Computed values

tetragonal GaTi₃ [I4/mmm]
functional: DFT-r2SCAN
formation energy: -0.34 eV atom⁻¹

tetragonal PdCoFe₂(110) slab [P4/mmm], thickness t = 5.8 Å
functional: DFT-PBE
work function: 4.70 eV

zinc-blende BP [F-43m]
functional: DFT-PBEsol
K_0: 169 GPa
measured: bulk modulus 174 GPa (zinc blende, powder, 300 K, XRD in diamond anvil cell)

tetragonal ordered Sn₀.₅Si₀.₅O₂ [I4₁/amd]
functional: DFT-PBEsol
K_0: 207 GPa

rhombohedral Au₃K₃Sb₂ [R-3m]
functional: HSEsol
magnetization M: 0.00 μB/atom

monoclinic TaFr₂OF₅ [Cm]
functional: DD-r2SCANH with spin-orbit coupling
calculated bandgap energy: 9.07 eV

tetragonal PtNi₂Mn [I4/mmm]
functional: DFT-r2SCAN
crystal density: 12.10 g/cc
cohesive energy (E_coh): 4.83 eV atom⁻¹
DOS at the Fermi level: 0.799 per eV per atom

Ti2PNCl2 [P-3m1]
functional: optB86b-vdW
crystal density: 3.62 g/cc
decomposition energy ΔE_d (compound minus competing phases): 58 meV atom⁻¹
DOS at the Fermi level: 0.25 per eV per atom

orthorhombic ZrCO₃F₂ [Cmm2]
functional: DFT-HSE06
calculated bandgap energy: 5.19 eV

orthorhombic Cu₂CsICl₂ [Cmcm]
functional: r2SCAN+rVV10
crystal density: 4.60 g/cc
decomposition energy ΔE_d (compound minus competing phases): 8 meV atom⁻¹
cohesive energy (E_coh): 3.26 eV atom⁻¹

TiMoZrC [P63mc]
functional: DFT-PBEsol
average DOS within approximately ±0.2 eV of the Fermi level: 1.145 states/eV per atom

hexagonal SnNi₂Sc [P6₃/mmc]
functional: DFT-PBE
crystal density: 7.21 g/cc
decomposition energy ΔE_d (compound minus competing phases): 17 meV atom⁻¹
cohesive energy (E_coh): 4.73 eV atom⁻¹
DOS at the Fermi level: 0.63 per eV per atom

rhombohedral GaSiS [R-3m]
functional: DD-RSH-CAM with spin-orbit coupling
calculated bandgap energy: 2.03 eV

W2N [I41/amd]
functional: PET-OMat-S (machine-learned potential)
remark: without LO-TO splitting
highest optical phonon frequency at Γ: 510 cm-1

orthorhombic TlLiTe [Pnma]
functional: DFT-HSE06
calculated E_g (direct): 1.87 eV
calculated fundamental gap including spin–orbit effects: 1.16 eV

AlN, -0.5% equibiaxial strain in (0001)
functional: DFT-PBEsol
v_t (polycrystal): 6.054 km s⁻¹
elastic-constant Debye temperature T_D: 917.4 K
measured: unstrained AlN (P63mc): transverse speed of sound 6280 m/s (ceramic); unstrained AlN (wurtzite, P63mc): Debye temperature 1150 K

tetragonal RuTaN [P4/nmm]
functional: DFT (LDA)
atomic volume: 11.5 Å3/atom

orthorhombic Cu₂SiS₃ [Imm2]
functional: a calculation of effective masses (r2SCAN on HSE06's structure, without spin-orbit coupling)
lowest hole effective mass in any crystal direction: 0.47 mₑ
m_h* along the heaviest direction: 7.15 mₑ
splitting between the top two valence bands at the VBM: 0.77 eV
minimum energy separation to the next conduction band for states near the CBM: 1.97 eV
minimum splitting between the top two valence bands near the VBM: 0.31 eV
energy separation between the CBM and the opposite-spin conduction band edge: 0.00 eV

trigonal ordered Mg₀.₅Zn₀.₅Se [P3m1], -0.5% equibiaxial strain in (0001)
functional: DFT-PBE
calculated direct band gap: 1.695 eV

tetragonal VNa₃O₄ [P-42₁c]
functional: DFT-r2SCAN
magnetization M: 0.00 μB/atom

tetragonal HfBa₂O₄ [I4/mmm]
functional: HSE06@PBE
calculated bandgap energy: 4.97 eV

tetragonal NbRb₃Te₄ [P-42₁c]
functional: r2SCAN+rVV10
magnetization M: 0.00 μB/atom

L12 Ag₃Mg, -0.8% equibiaxial strain in (001)
functional: DFT-PBEsol
atomic volume: 16.9 Å3/atom
measured: unstrained Ag3Mg (Pm-3m): volume 17.34 Å³/atom (diffraction)

GePO2F5 [I212121]
functional: DFT-r2SCAN
crystal density: 3.20 g/cc
cohesive energy (E_coh): 4.42 eV atom⁻¹

AlSb, [110] axis strained uniaxially by +3%
functional: rSCAN
E(ε) − E(0): 6.689 meV atom⁻¹
uniaxial tensile stress (negative in compression): 2.391 GPa

Rb2Cr2O7 [C2/c]
functional: r2SCAN+rVV10
formation energy: -2.06 eV atom⁻¹

cubic ordered KI₀.₂₅Cl₀.₇₅ [Pm-3m]
functional: r2SCAN+D4
direction-averaged hole mass m_h (harmonic mean): 1.347 mₑ
modulus of rigidity (Hill average): 9.14 GPa
polycrystalline Young's modulus (Hill): 23.27 GPa
formation energy referenced to the Fm-3m phases of KCl and KI: 49.59 meV atom⁻¹
Poisson's ratio from the Hill-averaged bulk and shear moduli: 0.273
longitudinal acoustic velocity (polycrystalline average): 3.544 km s⁻¹

trigonal GeBi₄Te₇ [P-3m1], ε_biax = +3% in the (0001) plane, all other strains zero
functional: DFT-PBE
calculated direct band gap: 0.397 eV
measured: unstrained GeBi4Te7 (P-3m1): band gap 0.21 eV (electrical resistivity)

monoclinic Fe₂Mn₄Cs₃Sb₆ [C2/m]
functional: DFT-r2SCAN
formation energy: -0.34 eV atom⁻¹

A15 AuZr₃
functional: PET-OMAD-S (machine-learned potential)
K_0: 118 GPa

tetragonal MoTa [P4/mmm], superlattice period 3 + 3
functional: DFT-r2SCAN
c-axis resistivity–mean free path product: 12.09 10⁻¹⁶ Ω m²

tetragonal Au₂Ru₃Hf₄Na(001) slab [P4/mmm]
functional: DFT-r2SCAN
surface energy per unit area: 0.63 J m-2